Computed values

Crystal & Symmetry & Method & Remark & Result & lab value \\
\hline
Ca2Ge2ICl5 & P3m1, #156 & HSE06 & - & calculated least direct gap 0.62 eV & - \\
Cs4AgI3 & Pm-3m & r²SCAN+rVV10 & - & calculated least direct gap 2.42 eV & - \\
CsAsF4 & P2_1, #4 & HSE06 & - & calculated least direct gap 5.80 eV & - \\
orthorhombic GaLaO3 & - & PBE & - & calculated least direct gap 3.45 eV & band gap 4.4 eV \\
TiMgHo2O6 & P2_1, #4 & HSE06 & 4f levels left out & calculated least direct gap 3.74 eV & - \\
ordered K0.5Na0.5H & I4_1/amd, #141 & r²SCAN+rVV10 & - & calculated least direct gap 4.15 eV & - \\
RhAsS & P2_13, #198 & HSE06 & - & calculated least direct gap 2.27 eV & - \\
BN & R3m, #160 & HSE06 & - & calculated least direct gap 9.37 eV & BN (hexagonal layered, P63/mmc): smallest direct gap 6.36 eV (film, 300 K, photocurrent excitation spectroscopy) \\
Ca4OCl6 & R3m, #160 & PBE & - & calculated least direct gap 4.12 eV & - \\
MnRb2O4 & C2/m, #12 & r²SCAN+U & - & calculated least direct gap 0.46 eV & - \\
Li3Br3Cl2O4 & P2, #3 & HSE06 & - & calculated least direct gap 2.80 eV & - \\
Sn2HfO6 & P4_2/mnm, #136 & HSE06 & - & calculated least direct gap 4.15 eV & - \\
layered perovskite NiK2F4 & - & HSE06 & - & calculated least direct gap 6.40 eV & - \\
CuBiS2 & R-3m, #166 & HSE06 & - & calculated least direct gap 1.56 eV & CuBiS2 (Pnma): band gap 1.65 eV \\
BeLiBN2 & Pmma, #51 & r²SCAN+rVV10 & - & calculated least direct gap 3.89 eV & - \\
LaBa2N2Cl & Pc, #7 & HSE06 & - & calculated least direct gap 2.00 eV & - \\
ordered Cs0.5Rb0.5H & R-3m, #166 & HSE06 & - & calculated least direct gap 3.46 eV & - \\
K3Na3NO2Br5 & P-1, #2 & HSE06 & - & calculated least direct gap 4.62 eV & - \\
WSnCu6S8 & P-4m2, #115 & HSE06 & - & calculated least direct gap 0.61 eV & - \\
Ba2LaPaO6 & Fm-3m & HSE06 & - & calculated least direct gap 4.98 eV; density 6.69 g/cm³ & - \\
Ba2OTe & P4/nmm & r2SCAN & - & calculated least direct gap 2.19 eV & optical gap 3.0 eV (approximate value) \\
RbCsTe & P-62m, #189 & HSE06 & - & calculated least direct gap 2.43 eV & - \\
Fe3Mn2F15 & C2/c, #15 & r²SCAN+U & - & calculated least direct gap 1.22 eV & - \\
SnBaTl4Te4 & R-3m, #166 & HSE06 & - & calculated least direct gap 1.04 eV & - \\
CuTlI2 & I4/mcm, #140 & HSE06 & - & calculated least direct gap 1.50 eV & - \\
BaBiO2Cl & Cmcm & r²SCANh & - & calculated least direct gap 4.38 eV; density 6.26 g/cm³; energy above competing phases -60 meV/atom & band gap 3.71 eV (powder, UV-vis diffuse reflectance) \\
ordered Ga0.5Al0.5Te2 & Cm, #8 & HSE06+D3 & - & calculated least direct gap 0.15 eV; density 5.69 g/cm³ & - \\
AsSeS & P21/c & r²SCAN+D4 & - & calculated least direct gap 1.41 eV & - \\
CuAlO2 & R-3m & HSE06 & - & calculated least direct gap 3.21 eV & - \\
TaSrNaO4 & P4/nmm, #129 & HSE06 & - & calculated least direct gap 3.88 eV; density 6.02 g/cm³; energy above competing phases 43 meV/atom & - \\
KLi2SbS4 & I-42m & r2SCAN & - & calculated least direct gap 2.57 eV & - \\
TaTiLaO6 & P-31c, #163 & HSE06 & - & calculated least direct gap 5.34 eV; density 6.35 g/cm³; energy above competing phases -9 meV/atom & - \\